Computed values

* KMnBr₅ (space group P-1): r2SCAN+U+rVV10 me* (3° from [001]) 0.99 m_0, electron effective mass at 5° from the normal to the ac plane 2.4 m_0, me* at 17° from a 19 m_0
* TiBi₂FeO₆ (space group R-3): PBEsol average volume per atom 12 Å³ per atom
* Ge2STe (space group Cm), +1% biaxial strain in the (100) plane: PBEsol softest optical mode frequency at q = 0 (negative if unstable) 41.80 cm-1
* ScIn2AlO6 (space group C2/m): HSE06 calculated Eg (direct) 3.244 eV, reciprocal of the direction-averaged inverse hole effective mass 1.495 m_0
* BeZnGe2As4 (space group I-4): HSE06 calculated VBM–CBM gap 1.3 eV
* Hf₃WSi₂C₆ (space group P3m1): HSE06 density of states within about 0.4 eV of the Fermi energy 0.250 states/eV per atom
* Cu₂Cr₃TiSe₈ (space group R-3m): r²SCAN d ln M/d ln V 0.54, bulk modulus B 79.9 GPa
* AuRhIn₂ (space group P4/mmm): SevenNet-0 (machine-learned potential) elastic stiffness coefficient c44 17.54 GPa, Poisson's ratio (Voigt–Reuss–Hill average) 0.453, speed of sound (longitudinal, polycrystalline) 3.302 km s⁻¹, S-wave velocity of the polycrystalline material 0.964 km s⁻¹, Debye temperature derived from elastic moduli 123.4 K
* Li₅ScCl₈ (space group Cmmm): r²SCAN Sc-site Vzz 0.65 ×10²¹ V/m², asymmetry parameter of the electric field gradient at Sc 0.70, Sc quadrupolar coupling magnitude 3.47 MHz, maximum scandium nuclear quadrupole resonance (NQR) frequency 0.705 MHz
* CaPdF₆ (space group R-3), electrons: HSE06 + SOC (remark: The electrons are so heavy that they may hop rather than move in bands, which the calculation assumes) maximum S²σ/τ at 300 K 19 ×10¹⁰ W/(m K² s), maximum S²σ/τ at 600 K 17 ×10¹⁰ W/(m K² s), maximum S²σ/τ at 900 K 13 ×10¹⁰ W/(m K² s)
* Y₂Ti₂O₇ (space group P2₁/c): r2SCAN, of the electrons alone, at long wavelengths optical birefringence 0.029, RI 1.975 [experimental value: Y2Ti2O7 (Fd-3m): refractive index 2.34 (quoted bulk value)]
* ZnGaPS (space group R3m): r²SCAN root mean square atomic displacement (S, ∥ c, 298 K) 0.083 Å, S RMS displacement ⊥ c at 298 K 0.088 Å
* TiNb₄ (space group C2/m), (100)-oriented surface, 6.7 Å film: WC density of states within about 0.2 eV of the Fermi energy 1.297 states/eV per atom
* PbSn2Te3 (space group P-3m1): vdW-DF2 average volume per atom 39 Å³ per atom
* α-quartz GeO2 (space group P3121), O vacancy: HSE06 (remark: shallow levels aren't counted) highest thermodynamically stable charge state 2 e, lowest stable q 0 e
* Ti₈O₁₃ (space group R-3): r2SCAN+U mean Bader effective charge QB of Ti 2.13 e, mean Bader effective charge QB of O -1.31 e
* BaPu(PO₄)₂ (space group C2/m): r²SCAN electron effective mass for density of states calculations 17 m_0, effective density of states for electrons at T = 300 K 1.8e+21 cm^-3, energy difference from the first conduction band to the next with the same spin 0.50 eV, spin splitting between the conduction band edges 0.93 eV, mh 9.0 m_0, density of states effective mass of holes 9.0 m_0
* Ra2CoB6O12 (space group R-3): r2SCAN+U hull distance 0.0 meV per atom, ρ 5.08 g/cm^3, formation energy E_f calculated with spin–orbit coupling (SOC) -2.734 eV/atom
* Hf₃Cu₄Ge₂ (space group P-62m): r²SCAN average volume per atom 15 Å³ per atom
* NdY₃S₆ (space group P2₁/m), at 300 K: r²SCAN lattice thermal conductivity 3.4 W/(m·K), phonon thermal conductivity of the isotopically pure crystal 3.4 W/(m·K), κL at 100 nm grain size 2.4 W/(m·K), lattice thermal diffusivity 2.1 mm²/s, constant-volume heat capacity 1.61 MJ/(m³ K), heat-capacity-weighted relative anharmonic linewidth (% of phonon frequency) 1.6
* Ba₄CaTe₅ (space group R-3m), at 600 K: r2SCAN+rVV10 100 × F_cubic/F_harmonic at classical thermal displacements 30, 4ph percentage of the scattering rate of heat-carrying modes 20, Wigner coherence term as a percentage of total κL 12
* CaAg₂Al₃ (space group P6/mmm): r²SCAN Ca-site Vzz 1.47 ×10²¹ V/m², asymmetry parameter of the electric field gradient at Ca 0.00, Ca quadrupolar coupling magnitude 1.45 MHz, maximum calcium nuclear quadrupole resonance (NQR) frequency 0.310 MHz, Ag-site Vzz -4.10 ×10²¹ V/m², asymmetry parameter of the electric field gradient at Ag 0.00
* BaCa₅As₄ (space group C2/m): r2SCAN+rVV10 single-crystal elastic constant C46 -2.8 GPa
* TaNbAs₂ (space group Pc): r²SCAN E_form -0.7 eV/atom
* LuFe2O4 (space group P2/m): r2SCAN+U net magnetic moment μ 0.0 μB per atom [experimental value: LuFe2O4 (R-3m): net moment 0.414 μB/atom (a saturated moment, from the magnetisation)]
* Y₂Rh₃Ge (space group R-3m), (10-11)-oriented surface, a half layer of Y termination above Rh₂Ge: r²SCAN work function φ 2.9 eV
* FrRbH₂ (space group P4/mmm): r2SCAN+rVV10 Fr-site Vzz 0.137 ×10²¹ V/m², asymmetry parameter of the electric field gradient at Fr 0.00, Rb-site Vzz 0.33 ×10²¹ V/m², asymmetry parameter of the electric field gradient at Rb 0.00, Rb quadrupolar coupling magnitude 1.07 MHz, maximum rubidium nuclear quadrupole resonance (NQR) frequency 0.537 MHz
* Fd-3m Si(111)/Pnma YF₃(101) stack: r2SCAN+rVV10 shortest nearest-neighbor distance across the interface 1.74 Å
* Ba₂HfTiO₆ (space group P4mm), at 300 K: r²SCAN 100 × F_cubic/F_harmonic at classical thermal displacements 14, 4ph percentage of the scattering rate of heat-carrying modes 7, Wigner coherence term as a percentage of total κL 5
* C₁₃H₁₄Co (space group Pc): r2SCAN+rVV10 K/μ 1.65, longitudinal sound velocity vL 3.76 km s⁻¹, transverse speed of sound 2.18 km s⁻¹, average speed of sound 2.42 km s⁻¹, θ_Debye 358 K, minimum lattice thermal conductivity κ_min 1.1 W/(m·K)
* Li₆OsO₆ (space group R-3): r²SCAN E_form -1.9 eV/atom
* SrAu₃In₃ (space group Pmmn): PBEsol + SOC superconducting energy gap 0.025 meV, λL 54 nm, coherence length ξ 4100 nm, γ (with electron-phonon mass enhancement) 8.3 mJ/(K² mol of formula units), spin-summed Fermi-level DOS 0.36 per eV per atom, ħω_p 4.4 eV